First-principles data

Mo<sub>3</sub>Co in Pm-3n
functional: r2SCAN+rVV10
formation enthalpy: 0.10 eV per atom

Hf6PtSn in P-3
functional: SOGGA11
remark: doubtful: it includes the strain energy of another functional's geometry
formation enthalpy: -0.45 eV per atom

CdMg3S3Se in Amm2
functional: optB88-vdW
remark: doubtful: it includes the strain energy of another functional's geometry
formation enthalpy: -1.38 eV per atom

Sb1.75In0.25S3 in Pnma, random alloy
functional: r2SCAN+rVV10
remark: The cell didn't keep the structure that is given, since its atoms moved up to 1.0 Å from their sites, so its values are those of a distorted form
formation enthalpy: -0.35 eV per atom

Y3NbRu4 in P4/mmm
functional: r²SCAN
formation enthalpy: -0.34 eV per atom

Sr<sub>2</sub>NiPuO<sub>6</sub> in P2<sub>1</sub>/c
functional: r2SCAN+U
formation enthalpy: -2.69 eV per atom

calcium metagermanate perovskite in Pnma
functional: revTPSS
formation enthalpy: -2.33 eV per atom
experiment: CaGeO3 (P-1): formation enthalpy -1280 kJ/mol (298 K, thermochemical tables)

C<sub>5</sub>H<sub>10</sub>N<sub>2</sub>O in Cc
functional: r2SCAN+rVV10
formation enthalpy: -0.29 eV per atom

Tl<sub>3</sub>Ho<sub>2</sub>ScS<sub>6</sub> in C2/m
functional: r2SCAN+rVV10
formation enthalpy: -1.69 eV per atom

MnFeNi4Ga2 in P4/mmm
functional: vdW-DF-cx
remark: doubtful: it includes the strain energy of another functional's geometry
formation enthalpy: -0.27 eV per atom

NaSmP<sub>2</sub>S<sub>6</sub> in P2<sub>1</sub>/c
functional: PBE+D3
formation enthalpy: -0.99 eV per atom

ordered PbSe<sub>0.5</sub>S<sub>0.5</sub> in P-3m1, 3 + 3 superlattice
functional: r²SCAN
formation enthalpy: -0.68 eV per atom

KV<sub>5</sub>Te<sub>8</sub> in C2/m
functional: r2SCAN+rVV10
formation enthalpy: -0.64 eV per atom

Ag<sub>2</sub>GaAlSe<sub>4</sub> in I-4
functional: r2SCAN+rVV10
formation enthalpy: -0.61 eV per atom

MnGaAl in Amm2
functional: r²SCAN
formation enthalpy: -0.17 eV per atom

PdNiAuSn in I-4m2
functional: SevenNet-0 (machine-learned potential)
formation enthalpy: -0.24 eV per atom